DFT results

Within r2SCAN+U, Sr2CrHfO6 (No. 87) is found to have a ratio of bulk modulus to shear modulus of 1.71, a longitudinal sound velocity vL of 6.85 km s⁻¹, a transverse sound velocity of 3.93 km s⁻¹, a Debye-averaged speed of sound of 4.36 km s⁻¹, a Debye temperature (ΘD) of 561 K and an amorphous limit of the lattice thermal conductivity of 1.5 W/mK.
Within DFT (r2SCAN), ordered Mg1.5Zn0.5Au (No. 65) (remark: metallic, and in good metals electrons carry most of the heat) is found to have a ratio of bulk modulus to shear modulus of 2.51, a longitudinal sound velocity vL of 3.78 km s⁻¹, a transverse sound velocity of 1.93 km s⁻¹, a Debye-averaged speed of sound of 2.16 km s⁻¹, a Debye temperature (ΘD) of 248 K and an amorphous limit of the lattice thermal conductivity of 0.63 W/mK.
V4O9 (No. 62) was studied in r2SCAN+U, where its ratio of bulk modulus to shear modulus equals 2.51, its longitudinal sound velocity vL equals 6.83 km s⁻¹, its transverse sound velocity equals 3.49 km s⁻¹, its Debye-averaged speed of sound equals 3.91 km s⁻¹, its Debye temperature (ΘD) equals 513 K and its amorphous limit of the lattice thermal conductivity equals 1.5 W/mK.
Within DFT (r2SCAN), Ta4ZnSi (P4/mcc) (remark: metallic, and in good metals electrons carry most of the heat) is found to have a ratio of bulk modulus to shear modulus of 1.63, a longitudinal sound velocity vL of 5.27 km s⁻¹, a transverse sound velocity of 3.06 km s⁻¹, a Debye-averaged speed of sound of 3.39 km s⁻¹, a Debye temperature (ΘD) of 399 K and an amorphous limit of the lattice thermal conductivity of 0.99 W/mK.
La2MgRh4Si3 (No. 115) was studied in DFT (r2SCAN) (remark: metallic, and in good metals electrons carry most of the heat), where its ratio of bulk modulus to shear modulus equals 3.73, its longitudinal sound velocity vL equals 5.01 km s⁻¹, its transverse sound velocity equals 2.23 km s⁻¹, its Debye-averaged speed of sound equals 2.51 km s⁻¹, its Debye temperature (ΘD) equals 285 K and its amorphous limit of the lattice thermal conductivity equals 0.77 W/mK.
La5Au (No. 123) was studied in DFT (r2SCAN) (remark: metallic, and in good metals electrons carry most of the heat), where its ratio of bulk modulus to shear modulus equals 1.92, its longitudinal sound velocity vL equals 2.82 km s⁻¹, its transverse sound velocity equals 1.56 km s⁻¹, its Debye-averaged speed of sound equals 1.74 km s⁻¹, its Debye temperature (ΘD) equals 159 K and its amorphous limit of the lattice thermal conductivity equals 0.31 W/mK.
NbVO5 (No. 62) was studied in DFT (r2SCAN), where its ratio of bulk modulus to shear modulus equals 2.66, its longitudinal sound velocity vL equals 7.31 km s⁻¹, its transverse sound velocity equals 3.66 km s⁻¹, its Debye-averaged speed of sound equals 4.10 km s⁻¹, its Debye temperature (ΘD) equals 480 K and its amorphous limit of the lattice thermal conductivity equals 1.3 W/mK.
Within DFT (r2SCAN), Y5Hf3N8 (No. 166) (remark: metallic, and in good metals electrons carry most of the heat) is found to have a ratio of bulk modulus to shear modulus of 1.36, a longitudinal sound velocity vL of 6.97 km s⁻¹, a transverse sound velocity of 4.24 km s⁻¹, a Debye-averaged speed of sound of 4.69 km s⁻¹, a Debye temperature (ΘD) of 589 K and an amorphous limit of the lattice thermal conductivity of 1.5 W/mK.
barium hexafluoroiridate(IV) (No. 148) was studied in DFT (r2SCAN), where its ratio of bulk modulus to shear modulus equals 1.72, its longitudinal sound velocity vL equals 3.46 km s⁻¹, its transverse sound velocity equals 1.98 km s⁻¹, its Debye-averaged speed of sound equals 2.20 km s⁻¹, its Debye temperature (ΘD) equals 270 K and its amorphous limit of the lattice thermal conductivity equals 0.70 W/mK.
WPt6Au (No. 123) was studied in DFT (r2SCAN) (remark: metallic, and in good metals electrons carry most of the heat), where its ratio of bulk modulus to shear modulus equals 3.30, its longitudinal sound velocity vL equals 4.19 km s⁻¹, its transverse sound velocity equals 1.94 km s⁻¹, its Debye-averaged speed of sound equals 2.19 km s⁻¹, its Debye temperature (ΘD) equals 261 K and its amorphous limit of the lattice thermal conductivity equals 0.72 W/mK.
Within DFT (r2SCAN), Ca2TeO5 (No. 15) is found to have a ratio of bulk modulus to shear modulus of 1.87, a longitudinal sound velocity vL of 6.76 km s⁻¹, a transverse sound velocity of 3.78 km s⁻¹, a Debye-averaged speed of sound of 4.21 km s⁻¹, a Debye temperature (ΘD) of 529 K and an amorphous limit of the lattice thermal conductivity of 1.4 W/mK.
Within DFT (r2SCAN), Mg6Ag5Au (No. 65) (remark: metallic, and in good metals electrons carry most of the heat) is found to have a ratio of bulk modulus to shear modulus of 2.26, a longitudinal sound velocity vL of 4.15 km s⁻¹, a transverse sound velocity of 2.19 km s⁻¹, a Debye-averaged speed of sound of 2.44 km s⁻¹, a Debye temperature (ΘD) of 278 K and an amorphous limit of the lattice thermal conductivity of 0.69 W/mK.
ErMn12 (No. 119) was studied in DFT (r2SCAN) (remark: metallic, and in good metals electrons carry most of the heat), where its ratio of bulk modulus to shear modulus equals 1.09, its longitudinal sound velocity vL equals 4.74 km s⁻¹, its transverse sound velocity equals 3.05 km s⁻¹, its Debye-averaged speed of sound equals 3.34 km s⁻¹, its Debye temperature (ΘD) equals 397 K and its amorphous limit of the lattice thermal conductivity equals 0.96 W/mK.
La5AuSi2 (No. 140) was studied in DFT (r2SCAN) (remark: metallic, and in good metals electrons carry most of the heat), where its ratio of bulk modulus to shear modulus equals 3.14, its longitudinal sound velocity vL equals 3.26 km s⁻¹, its transverse sound velocity equals 1.54 km s⁻¹, its Debye-averaged speed of sound equals 1.73 km s⁻¹, its Debye temperature (ΘD) equals 168 K and its amorphous limit of the lattice thermal conductivity equals 0.37 W/mK.
TiIrPd (No. 63) was studied in DFT (r2SCAN) (remark: metallic, and in good metals electrons carry most of the heat), where its ratio of bulk modulus to shear modulus equals 2.95, its longitudinal sound velocity vL equals 5.09 km s⁻¹, its transverse sound velocity equals 2.46 km s⁻¹, its Debye-averaged speed of sound equals 2.77 km s⁻¹, its Debye temperature (ΘD) equals 336 K and its amorphous limit of the lattice thermal conductivity equals 0.93 W/mK.
Within DFT (r2SCAN), Cr3RuN (No. 221) (remark: metallic, and in good metals electrons carry most of the heat) is found to have a ratio of bulk modulus to shear modulus of 1.48, a longitudinal sound velocity vL of 6.38 km s⁻¹, a transverse sound velocity of 3.80 km s⁻¹, a Debye-averaged speed of sound of 4.21 km s⁻¹, a Debye temperature (ΘD) of 551 K and an amorphous limit of the lattice thermal conductivity of 1.5 W/mK.
UCr4C4 (No. 87) was studied in DFT (r2SCAN) (remark: metallic, and in good metals electrons carry most of the heat), where its ratio of bulk modulus to shear modulus equals 1.59, its longitudinal sound velocity vL equals 6.42 km s⁻¹, its transverse sound velocity equals 3.76 km s⁻¹, its Debye-averaged speed of sound equals 4.16 km s⁻¹, its Debye temperature (ΘD) equals 560 K and its amorphous limit of the lattice thermal conductivity equals 1.6 W/mK.
Ba2S3 (I41md) was studied in r2SCAN+rVV10, where its ratio of bulk modulus to shear modulus equals 2.23, its longitudinal sound velocity vL equals 3.82 km s⁻¹, its transverse sound velocity equals 2.02 km s⁻¹, its Debye-averaged speed of sound equals 2.26 km s⁻¹, its Debye temperature (ΘD) equals 221 K and its amorphous limit of the lattice thermal conductivity equals 0.47 W/mK.
Within r2SCAN+rVV10, C16H12N2O6Zn (P-1) is found to have a ratio of bulk modulus to shear modulus of 4.02, a longitudinal sound velocity vL of 4.02 km s⁻¹, a transverse sound velocity of 1.74 km s⁻¹, a Debye-averaged speed of sound of 1.96 km s⁻¹, a Debye temperature (ΘD) of 270 K and an amorphous limit of the lattice thermal conductivity of 0.89 W/mK.
Within DFT (r2SCAN), ZrNi4Pt (No. 216) (remark: metallic, and in good metals electrons carry most of the heat) is found to have a ratio of bulk modulus to shear modulus of 2.09, a longitudinal sound velocity vL of 5.60 km s⁻¹, a transverse sound velocity of 3.02 km s⁻¹, a Debye-averaged speed of sound of 3.37 km s⁻¹, a Debye temperature (ΘD) of 430 K and an amorphous limit of the lattice thermal conductivity of 1.2 W/mK.
Within DFT (r2SCAN), K3PdH5 (No. 127) is found to have a ratio of bulk modulus to shear modulus of 1.83, a longitudinal sound velocity vL of 3.65 km s⁻¹, a transverse sound velocity of 2.05 km s⁻¹, a Debye-averaged speed of sound of 2.28 km s⁻¹, a Debye temperature (ΘD) of 263 K and an amorphous limit of the lattice thermal conductivity of 0.64 W/mK.
Within DFT (r2SCAN), PdGeTeO6 (No. 163) is found to have a ratio of bulk modulus to shear modulus of 2.06, a longitudinal sound velocity vL of 6.20 km s⁻¹, a transverse sound velocity of 3.36 km s⁻¹, a Debye-averaged speed of sound of 3.75 km s⁻¹, a Debye temperature (ΘD) of 496 K and an amorphous limit of the lattice thermal conductivity of 1.4 W/mK.
RhZnGa (No. 47) was studied in DFT (r2SCAN) (remark: metallic, and in good metals electrons carry most of the heat), where its ratio of bulk modulus to shear modulus equals 2.25, its longitudinal sound velocity vL equals 5.16 km s⁻¹, its transverse sound velocity equals 2.73 km s⁻¹, its Debye-averaged speed of sound equals 3.05 km s⁻¹, its Debye temperature (ΘD) equals 355 K and its amorphous limit of the lattice thermal conductivity equals 0.90 W/mK.
Experimentally, LaPt0.5Si1.5 (alloy, hexagonal AlB2-type, P6/mmm) has a Debye temperature of 353 K (calorimetric, specific heat). La2PtSi3 (No. 191) was studied in DFT (r2SCAN) (remark: metallic, and in good metals electrons carry most of the heat), where its ratio of bulk modulus to shear modulus equals 1.54, its longitudinal sound velocity vL equals 5.23 km s⁻¹, its transverse sound velocity equals 3.08 km s⁻¹, its Debye-averaged speed of sound equals 3.42 km s⁻¹, its Debye temperature (ΘD) equals 363 K and its amorphous limit of the lattice thermal conductivity equals 0.81 W/mK.